Task: estimate the DFT-LDA result for Nb2AlC MAX phase [No. 194] (uniaxial strain ∥ [0001]: +3.6%, transverse dimensions constant).
Answer: average DOS within approximately ±0.2 eV of the Fermi level 0.416 states/eV per atom

Q: What does DFT (PBEsol) give for a (001)-oriented surface of Ni3Bi4 [No. 12] (film 16.3 angstroms in thickness)?
A: The average DOS within approximately ±0.2 eV of the Fermi level is 0.597 states/eV per atom.

Q: What does DFT (PBE) give for W2CSi [P-6m2]?
A: The average DOS within approximately ±0.2 eV of the Fermi level is 0.329 states/eV per atom and the average Fermi velocity is 4.723 10⁵ m/s.

Task: estimate the GFN1-xTB (tight binding) result for TiO [P63/mmc].
Answer: average DOS within approximately ±0.2 eV of the Fermi level 0.858 states/eV per atom, average Fermi velocity 0.830 10⁵ m/s and total energy with respect to the C2/m structure 206.7 meV/atom

Q: What does DFT (PBEsol) give for W [Im-3m] (-3% biaxial strain in the (001) plane, other dimensions held)?
A: The average DOS within approximately ±0.2 eV of the Fermi level is 0.458 states/eV per atom, the average Fermi velocity is 8.811 10⁵ m/s, the direction-averaged ω_p is 8.566 eV, the bare in-plane plasma frequency ω_p,ab is 8.637 eV, the intraband plasma frequency ω_p (E ∥ c) is 8.423 eV and the orientation-averaged ρλ product is 6.878 10⁻¹⁶ Ω m².
Measurements on W (Im-3m) find a product of resistivity and mean free path of 10.1 10⁻¹⁶ Ω m² (film, by Fuchs' model, Fuchs-Sondheimer fit of resistivity against thickness). Measurements on unstrained W (Im-3m) find a plasma energy of 6.4 eV, a plasma energy of 6.41 eV (Drude fit by eye to infrared optical constants) and a plasma energy of 7 eV (infrared surface-wave interferometry).

Task: estimate the DFT (r2SCAN) result for TaNbN2 [No. 187] (in the TaNbC2 lattice) (remark: doubtful).
Answer: average DOS within approximately ±0.2 eV of the Fermi level 0.054 states/eV per atom

Task: estimate the DFT-LDA result for gold (Au) [No. 225] (ε_biax = -1% in the (001) plane).
Answer: average DOS within approximately ±0.2 eV of the Fermi level 0.285 states/eV per atom, average Fermi velocity 13.34 10⁵ m/s, direction-averaged ω_p 8.916 eV, bare in-plane plasma frequency ω_p,ab 8.904 eV, intraband plasma frequency ω_p (E ∥ c) 8.941 eV and orientation-averaged ρλ product 8.361 10⁻¹⁶ Ω m²
In the lab, unstrained Au (Fm-3m) shows a plasma energy of 8.6 eV (Drude fit to optical data), a plasma energy of 9 eV (approximate, Drude plasma energy) and a plasma energy of 9.03 eV.

Task: estimate the DFT (PBEsol) result for TaCoNiAl [No. 99] (in the TaRuNiAl lattice).
Answer: average DOS within approximately ±0.2 eV of the Fermi level 1.039 states/eV per atom, average Fermi velocity 3.003 10⁵ m/s, near-E_F spin polarization 0.23 %, maximum site-projected spin moment 0.535 μB, direction-averaged ω_p 4.739 eV and bare in-plane plasma frequency ω_p,ab 4.839 eV

Q: What does vdW-DF-cx give for AuIn2Sn [No. 187]?
A: The average DOS within approximately ±0.2 eV of the Fermi level is 0.405 states/eV per atom.

Q: What does DFT-LDA give for fluorite-type nickel disilicide (under an applied pressure of 4 GPa)?
A: The average DOS within approximately ±0.2 eV of the Fermi level is 0.287 states/eV per atom and the average Fermi velocity is 6.547 10⁵ m/s.

Task: estimate the PBE+D3(BJ) result for AgGa [P-6m2] (remark: doubtful).
Answer: average DOS within approximately ±0.2 eV of the Fermi level 0.251 states/eV per atom

Task: estimate the DFT (PBEsol) result for SrZn2Sb2 [No. 164] (in the CaZn2Sb2 lattice).
Answer: average DOS within approximately ±0.2 eV of the Fermi level 0.050 states/eV per atom